{"compound": "ZnBeGe2N4", "space_group": "P-4m2", "method": "r²SCANh", "magnetic moment per atom [μ_B/atom]": 0.00}
{"compound": "YPaO4", "space_group": "I41/amd", "method": "r²SCAN+rVV10", "density [g/cm^3]": 8.33, "signed distance to the hull of all other phases (positive above) [meV/atom]": -157, "cohesive energy [eV per atom]": 7.84}
{"compound": "NiPd2Te6", "space_group": "P-31m", "method": "r²SCAN+rVV10", "density [g/cm^3]": 8.00, "signed distance to the hull of all other phases (positive above) [meV/atom]": 3, "cohesive energy [eV per atom]": 3.51, "D(EF) [per eV per atom]": 0.45}
{"compound": "Ba6Pa2O11", "space_group": "P1", "system": "no spin", "method": "r²SCAN", "density [g/cm^3]": 6.33, "cohesive energy [eV per atom]": 6.24}
{"compound": "Cu3Au-type HfPt3", "method": "GGA-PBE", "modulus of rigidity [GPa]": 111, "modulus of elasticity [GPa]": 286}
{"compound": "RuSe2", "space_group": "Pa-3", "system": "at 4.5 GPa", "method": "PET-OMAD-S (machine-learned potential)", "average volume per atom [Å3/atom]": 16.7, "lab value": "RuSe2 (Pa-3) at ambient pressure: volume 17.41 Å³/atom (diffraction)"}
{"compound": "CoGa2Se4", "space_group": "I-4", "system": "double counting: following, kelvin: 600", "method": "PBEsol+DMFT at 600 K, paramagnetic", "Eg (DMFT, paramagnetic) [eV]": 1.7, "largest long-time local moment (z component, paramagnetic DMFT) [μ_B]": 2.8, "largest single-axis instantaneous local moment from dynamical mean-field theory [μ_B]": 2.86}
{"compound": "PbFCl-type CaBrF", "space_group": "P4/nmm", "method": "r²SCAN", "E_form [eV per atom]": -3.30}
{"compound": "Zr2SnC MAX phase", "method": "r²SCAN", "E_form [eV per atom]": -0.88}
{"compound": "Ti6O2S", "space_group": "P63/mmc", "system": "spin-unpolarized", "method": "GGA-PBE", "density [g/cm^3]": 4.80, "cohesive energy [eV per atom]": 6.05, "D(EF) [per eV per atom]": 0.61}
{"compound": "LiHfPtIn", "space_group": "F-43m", "method": "GGA-PBE", "calculated smallest direct band-gap energy Eg,dir [eV]": 1.79}
{"compound": "TiWRuNi", "space_group": "F-43m", "method": "GGA-PBE", "E_form [eV per atom]": -0.10}
{"compound": "Ca2ScSbO6", "space_group": "P21/c", "method": "GGA-PBE", "calculated smallest direct band-gap energy Eg,dir [eV]": 3.85}
{"compound": "Li3CrO4", "space_group": "Pmn21", "system": "u: 9.0, double counting: following, kelvin: 1200", "method": "PBEsol+DMFT at 1200 K with U = 9 eV, paramagnetic", "band gap of the paramagnetic state from DMFT [eV]": 0.0, "DMFT mass enhancement": 1.9, "Sommerfeld coefficient γ per formula unit from DMFT [mJ/(mol K²)]": 71.9, "largest long-time local moment (z component, paramagnetic DMFT) [μ_B]": 1.0, "largest single-axis instantaneous local moment from dynamical mean-field theory [μ_B]": 1.78}
{"compound": "LiMn2AgN", "space_group": "P4/mmm", "method": "r²SCAN", "density [g/cm^3]": 6.08, "cohesive energy [eV per atom]": 3.52, "D(EF) [per eV per atom]": 0.291}
{"compound": "In2O2Te", "space_group": "I4/mmm", "method": "PW91", "DOS within ~0.2 eV of EF [states/eV per atom]": 0.202}
{"compound": "ThNi5", "space_group": "P6/mmm", "method": "r²SCAN", "average volume per atom [Å3/atom]": 13.7, "lab value": "volume 14.02 Å³/atom (diffraction)"}
{"compound": "SrCaN", "space_group": "R3m", "method": "r²SCAN", "smallest principal value of the phonon-limited resistivity tensor at 300 K [uOhm cm]": 6.71, "electrical resistivity anisotropy ratio (max/min)": 18.09, "electrical resistivity due to phonon scattering at 77 K, calculated with Ziman's formula and the r2SCAN functional [uOhm cm]": 1.12, "phonon-limited temperature coefficient of resistivity α (r2SCAN, 300 K) [% per K]": 0.40, "electron transport lifetime τtr at 300 K (Drude model, r2SCAN) [fs]": 67.8, "plasma energy ħω_p (r2SCAN) [eV]": 2.71}
{"compound": "Li2Rh", "space_group": "P6/mmm", "method": "PBEsol with the coupling to phonons", "Sommerfeld coefficient [mJ/(mol K²)]": 3.31}
{"compound": "t-ZrO2", "method": "r²SCAN", "DOS effective mass of electrons mde [mₑ]": 1.00, "m*e along the lightest axis [mₑ]": 0.68, "effective electron mass mn* in the direction of largest mass [mₑ]": 2.35, "vertical energy gap from the conduction band edge to the next band up [eV]": 0.50, "hole DOS mass [mₑ]": 8.02, "mh* along the lightest direction [mₑ]": 0.89}
{"compound": "CsI", "space_group": "Fm-3m", "system": "element: Cs", "method": "PBEsol, harmonic", "PBEsol frequency of the lowest zone-center optical mode (imaginary shown as negative) [1/cm]": 62, "GGA-PBEsol frequency of the top Gamma-point phonon excluding the LO shift [1/cm]": 62, "lowest phonon frequency at cell-doubling q-points (PBEsol, negative if imaginary) [1/cm]": 19, "most negative imaginary-mode wavenumber calculated with the PBEsol functional (0 if none) [1/cm]": 0, "maximum lattice vibrational frequency at the PBEsol level [1/cm]": 86, "PBEsol mean phonon frequency ⟨ω⟩ [1/cm]": 48, "lab value": "CsI (Pm-3m): highest zone-centre phonon 63.7 cm⁻¹ (give or take 1.7)"}
{"compound": "Cs2Mg(TeO3)2", "space_group": "R-3m", "method": "r²SCAN", "calculated electronic band gap [eV]": 4.29}
{"compound": "CuZr3Te6", "space_group": "C2/m", "method": "GGA-PBEsol", "E_form [eV per atom]": -0.77}
{"compound": "GaBP2", "space_group": "P3m1", "method": "HSE06@PBE", "calculated electronic band gap [eV]": 1.02}
{"compound": "LiCoNbSe4", "space_group": "R3m", "method": "GGA-PBEsol", "average volume per atom [Å3/atom]": 18.0}
{"compound": "dolomite-type MgCdC2O6", "method": "r²SCAN", "remark": "doubtful: it includes the strain energy of another functional's geometry", "alloy formation enthalpy from the R-3c parent compounds CdCO3 and MgCO3 [meV/atom]": -8.035}
{"compound": "Ta2O5", "space_group": "I41/amd", "method": "r²SCAN", "magnetic moment per atom [μ_B/atom]": 0.00}
{"compound": "Ti2Pt2GeSi", "space_group": "P-4m2", "method": "LDA", "calculated electronic band gap [eV]": 0.86}
{"compound": "Hg3Cl2", "space_group": "C2/m", "method": "r²SCAN+rVV10", "E_form [eV per atom]": -0.57}
{"compound": "NaTlBeF4", "space_group": "I-4", "method": "r²SCAN", "magnetic moment per atom [μ_B/atom]": 0.00}
{"compound": "BaNi2Ge2", "space_group": "Pnma", "method": "r²SCAN+rVV10", "E_form [eV per atom]": -0.53}
{"compound": "Lu3IrAl3Si2", "space_group": "P-62m", "method": "GGA-PBE", "magnetic moment per atom [μ_B/atom]": 0.00}